vanadium aluminum carbide MAX phase was studied in r2SCAN with the coupling to phonons, where its r2SCAN Sommerfeld coefficient equals 8.60 mJ/(mol K²). When it is measured, the Sommerfeld coefficient is 9.08 mJ/(mol K²) (MAX phase, low-temperature heat capacity). Heusler Ni<sub>2</sub>TaAl was studied in r2SCAN with the coupling to phonons, where its r2SCAN Sommerfeld coefficient equals 8.74 mJ/(mol K²). In the lab, it shows a Sommerfeld coefficient of 10.008 mJ/(mol K²) (Heusler). Within r2SCAN with the coupling to phonons, La<sub>3</sub>Pt<sub>4</sub> (R-3) is found to have a r2SCAN Sommerfeld coefficient of 12.33 mJ/(mol K²). Measurements on it find a Sommerfeld coefficient of 15.47 mJ/(mol K²) (with under 20% LaPt₂ impurity, up to 2 K, by relaxation calorimetry, on a polycrystal). Within r2SCAN with the coupling to phonons, LaCuSb2 (P4/nmm) is found to have a r2SCAN Sommerfeld coefficient of 5.78 mJ/(mol K²). Experiment gives LaCuSb2 (P4/nmm) a Sommerfeld coefficient of 4.64 mJ/(mol K²) (by relaxation calorimetry, on a single crystal). Within r2SCAN with the coupling to phonons, Nb<sub>2</sub>AlC MAX phase is found to have a r2SCAN Sommerfeld coefficient of 4.95 mJ/(mol K²). As measured, it has a Sommerfeld coefficient of 6 mJ/(mol K²) (MAX phase, low-temperature heat capacity). La3Ni2B2N3 (I4/mmm) was studied in r2SCAN with the coupling to phonons, where its r2SCAN Sommerfeld coefficient equals 11.96 mJ/(mol K²). When it is measured, the Sommerfeld coefficient is 26 mJ/(mol K²) (roughly, with some nitrogen vacancies, from the low-temperature heat capacity, on a polycrystal). palladium ditelluride (Pa-3) was studied in r2SCAN with the coupling to phonons, where its r2SCAN Sommerfeld coefficient equals 7.59 mJ/(mol K²). Measurements on PdTe2 (P-3m1) find a Sommerfeld coefficient of 6 mJ/(mol K²) (from 0.4 to 3 K, from the normal state's heat capacity, on a single crystal). MAX-phase Ti<sub>2</sub>AlN was studied in r2SCAN with the coupling to phonons, where its r2SCAN Sommerfeld coefficient equals 5.52 mJ/(mol K²). As measured, it has a Sommerfeld coefficient of 5.92 mJ/(mol K²) (MAX phase, low-temperature heat capacity). Within r2SCAN with the coupling to phonons, titanium mononitride is found to have a r2SCAN Sommerfeld coefficient of 3.36 mJ/(mol K²). In experiments on it, the Sommerfeld coefficient is 2.5 mJ/(mol K²) (low-temperature specific heat). Within r2SCAN with the coupling to phonons, orthorhombic rhodium germanide is found to have a r2SCAN Sommerfeld coefficient of 3.46 mJ/(mol K²). As measured, it has a Sommerfeld coefficient of 3.54 mJ/(mol K²) (below 6 K, from the heat capacity, on a polycrystal).